When Rh2Sm2Na (Immm, #71) is calculated with the Hubbard-I limit (on PBEsol, with multiplets scaled to measurement), the height of the empty 4f level above the Fermi level is 1.22 eV and the valence of the lanthanide in the Hubbard-I limit is 3.